crystal, symmetry, system, functional, result, experiment
orthorhombic Pd4SnSi, "Pnma, no. 62", -, r²SCAN, V_zz(Sn) 11.7 ×10²¹ V/m²; Sn quadrupolar asymmetry parameter η_Q 0.61; V_zz(Si) 0.94 ×10²¹ V/m²; Si quadrupolar asymmetry parameter η_Q 0.17, -
triclinic LuV2O6, "P-1, no. 2", -, r²SCAN+U and HSE06, highest LO frequency of the IR-active modes 947 cm⁻¹, -
monoclinic Mg2Ge3ZnO6, "Pm, no. 6", -, HSE06+BSE, lowest direct exciton binding energy 0.531 eV; lowest bright exciton energy 2.070 eV; energy at which optical absorption first reaches 10 per micrometre 1.965 eV, -
monoclinic C6H10Cl4N2Pt, "P2_1/c, no. 14", -, r²SCAN+rVV10, heat of formation -0.23 eV per atom, -
tetragonal K3Rh2, "P4/nmm, no. 129", -, r²SCAN, heat of formation 0.25 eV per atom, -
tetragonal PdAgAl2, "P4/mmm, no. 123", -, r²SCAN, DOS at E_F 0.20 per eV per atom, -
triclinic C4H5BrN2O, "P-1, no. 2", -1% biaxial strain in the (001) plane, rVV10, volume per atom 10.7 Å³ per atom, "unstrained C4H5BrN2O (P-1): volume 11.53 Å³/atom (293 K, diffraction)"
orthorhombic BaRhZn4, "Pmma, no. 51", -, r²SCAN, heat of formation -0.30 eV per atom, -